DFT results

In the lab, MnFe2Ge (alloy, P63/mmc) shows a saturation moment per atom of 1.275 μB (10 K, SQUID magnetometry up to 5 T). MnFe2Ge (P4/mmm) was studied in r2SCAN, where its magnetic moment equals 1.85 μ_B/atom.

Ac3Ag3Bi4 (I-43d) was studied in r2SCAN, where its magnetic moment equals 0.00 μ_B/atom.

Within r2SCAN, MnZrGeN3 (P1) is found to have a magnetic moment of 0.00 μ_B/atom.

dysprosium orthoborate (R-3c) was studied in r2SCAN (remark: 4f moments left out), where its magnetic moment equals 0.00 μ_B/atom.